crystal  symmetry  case  experiment  method  V/N [Å3/atom]
Ag₄Sb₃Te₈  C2/m  -  -  r²SCAN+rVV10  28
Sr3As2  I-42d  -  -  r²SCAN+rVV10  32
L21 GaNi₂Ti  -  -  volume = 12.71 Å³/atom (diffraction)  N12  12
Pd₃Pt₆ScY₂  C2/m  (010)-plane biaxial strain: +1.5%  -  optB88-vdW  17
Ga₁₆Ni₇Ti₆  Fm3̄m  -  -  BEEF-vdW  15
Rb2SeCl6  Fm-3m  -  volume = 27.59 Å³/atom (diffraction)  r²SCAN+rVV10  27
CdSr₂AsSb  Cmc2₁  (010)-plane biaxial strain: +0.5%  -  PET-OMat-S (machine-learned potential)  32
LaCu2Ga2  P4/nmm  -  -  r2SCAN  18
Zn₂Au₂Sc₃  Cmmm  -  -  r2SCAN  18
Au₆SrGe₄  I4̄2m  -  -  r2SCAN  21
Cu₂V₆Ti₃Ta  R3m  -  -  PET-OMAD-S (machine-learned potential)  14
Ga₂InBAs₄  R3m  (0001)-plane biaxial strain: -0.8%  -  HSE06  22
CrB-type ScSi  -  pressurized to 2 GPa  -  MS1  18
CuNpPO  P4/nmm  -  volume = 14.57 Å³/atom (100 K, diffraction)  r2SCAN  15
ordered SnSe₀.₅S₁.₅  Pmc2₁  -  -  PBEsol  22
Sc4O5  I4/m  -  -  r²SCAN+rVV10  12
Sn₃In  Immm  -  -  r2SCAN  27
Np₃Ba₄KO₁₂  R3̄  -  -  r²SCAN+U  17
Nb₃LiO₈  P2₁/c  -  volume = 11.39 Å³/atom (diffraction)  B3LYP  12
Ga2BP3  Cmc21  -  -  PET-MAD-S 1.6 (machine-learned potential)  17
GaNiTi₂  P4/mmm  -  -  MACE-MPA-0 (machine-learned potential)  14
Hg3W4Mo2Se12  C2/m  -  -  r²SCAN+rVV10  22
C₁₅H₁₈O₃S₂  Cc  -  -  r²SCAN+rVV10  9
La₂SbI₂  P3̄m1  -  -  r²SCAN+rVV10  39
AlInSe₃  C2/m  -  -  rVV10  27
trigonal Se  -  (0001)-plane biaxial strain: +4.5%  unstrained Se (P3221): volume = 27.10 Å³/atom (diffraction)  rev-vdW-DF2  27
CeHICl  P-3m1  -  -  r²SCAN+rVV10  25
In₂RhPt  P4/mmm  -  -  LDA  17
AlOs₃  Fm3̄m  -  -  MACE-MPA-0 (machine-learned potential)  14
SnCuAuTe₃  P2₁/m  -  -  PET-OMAD-S (machine-learned potential)  25
SnBaF₄  Amm2  -  -  r2SCAN  19
Ga₅InP₂Sb₄  P3m1  pressurized to 4 GPa  -  SG4  25